DFT results

Q: What does HSE06 with spin-orbit coupling give for K₃Pb₃BiO₆ [R3]?
A: The single-axis share of the spin texture at the conduction band minimum in HSE06 is 44 %, the CBM spin splitting (HSE06) is 110 meV, the energy gap E_g from the HSE06 hybrid functional with spin–orbit interaction is 2.02 eV, the HSE06 VB-edge uniaxial spin fraction is 63 %, the HSE06 spin-splitting energy ΔE at the VBM is 3 meV and the α_R (CBM, HSE06) is 0.99 eV Å.

Task: estimate the HSE06 with spin-orbit coupling result for K₃TlPb₄O₆ [R3].
Answer: single-axis share of the spin texture at the conduction band minimum in HSE06 34 %, CBM spin splitting (HSE06) 100 meV, energy gap E_g from the HSE06 hybrid functional with spin–orbit interaction 1.90 eV, HSE06 VB-edge uniaxial spin fraction 47 %, HSE06 spin-splitting energy ΔE at the VBM 0.000 meV and α_R (CBM, HSE06) 0.99 eV Å

Task: estimate the HSE06 with spin-orbit coupling result for BiInSe₃ [R3m].
Answer: single-axis share of the spin texture at the conduction band minimum in HSE06 50 %, CBM spin splitting (HSE06) 175 meV, energy gap E_g from the HSE06 hybrid functional with spin–orbit interaction 0.49 eV, HSE06 VB-edge uniaxial spin fraction 50 %, HSE06 spin-splitting energy ΔE at the VBM 169 meV and α_R (CBM, HSE06) 1.95 eV Å
In experiments on BiInSe3 (alloy, R-3m), the band gap is 0.85 eV (film, optical).

Q: What does HSE06 with spin-orbit coupling give for Ag2HgI4 [I-4]?
A: The single-axis share of the spin texture at the conduction band minimum in HSE06 is 50 %, the CBM spin splitting (HSE06) is 1 meV, the energy gap E_g from the HSE06 hybrid functional with spin–orbit interaction is 1.95 eV, the HSE06 spin-splitting energy ΔE at the VBM is 0.000 meV, the spin-orbit split-off energy Δ_SO (HSE06) is 0.919 eV and the linear-in-k spin-splitting parameter of the conduction band edge from HSE06 is 0.16 eV Å.
Experiment gives Ag2HgI4 (I-4) a band gap of 2.45 eV (nanostructure, diffuse reflectance).